Simulation summary

According to r2SCAN + SOC, Tl5AuCl4 (I4/m, No. 87) has a magnitude of the valence-band spin splitting of 0.00 meV, a spin-splitting coefficient αVB of 0.00 eV Å, a conduction-electron spin splitting of 0.00 meV and a conduction-band spin-splitting coefficient α of 0.00 eV Å.
At the SevenNet-0 (machine-learned potential) level, CaScCu2Pb2 (P-3m1, No. 164) ((0001) biaxial strain, ε = +1.5%) (remark: without LO-TO splitting) shows a top zone-centre optical mode of 164 cm⁻¹.
At the r2SCAN+rVV10 level, Cs2Hg2SnCl4 (I4/mmm, No. 139) shows a Hg 5d projected DOS at the Fermi level (states/eV per Hg atom) of 0.004, a Sn 5s projected DOS at the Fermi level (states/eV per Sn atom) of 0.072, a Sn 5p projected DOS at the Fermi level (states/eV per Sn atom) of 0.13 and a Cl 3p projected DOS at the Fermi level (states/eV per Cl atom) of 0.019.
According to PET-MAD (a learned potential that was trained on r2SCAN), at its own relaxed structure and not DFT's, rhombohedral antimony triiodide has an atomic volume of 43.1 Å³ per atom. Experimentally, it has a volume of 42.20 Å³/atom (diffraction).
According to r2SCAN meta-GGA, Ti7Bi2 (P-62m) has a 3d orbital population per Ti atom (occupied states) of 3.0, a band center ε_3d − EF of occupied Ti states of -1.39 eV, a 6s orbital population per Bi atom (occupied states) of 1.6, a band center ε_6s − EF of occupied Bi states of -11.96 eV, a 6p orbital population per Bi atom (occupied states) of 3.9 and a band center ε_6p − EF of occupied Bi states of -3.69 eV.
At the r2SCAN + SOC level, conduction electrons in SbSe2 (C2/m, No. 12) (remark: The undoped crystal's own electrons and holes change the coefficient by 10 μV/K or more up to 10¹⁸ per cm³ at 900 K, and the second set's often at heavier doping and lower temperature too. Those values hang on the gap, and on giving electrons and holes the same relaxation time. r2SCAN usually makes a gap too narrow. HSE06 gives these bands a gap of 1.14 eV) shows a S (900 K, doping 1e+18 cm⁻³) of -343 μV K⁻¹, a S (900 K, doping 1e+19 cm⁻³) of -417 μV K⁻¹, a S (900 K, doping 1e+20 cm⁻³) of -243 μV K⁻¹ and a S (900 K, doping 1e+21 cm⁻³) of -97 μV K⁻¹.
At the GW (G₀W₀@r2SCAN) level, AgRhSnS4 (Imma, No. 74) shows a calculated band gap of 1.51 eV.
At the r2SCAN meta-GGA level, Mn3As (I-4, No. 82) shows a maximum on-site magnetic moment of 3.68 μ_B, a volume magnetization μ0M of 0.00 T, an absolute spin polarisation at the Fermi level of 0.00 % and a FM stabilisation energy against the most favourable competing order of -85 meV per magnetic atom.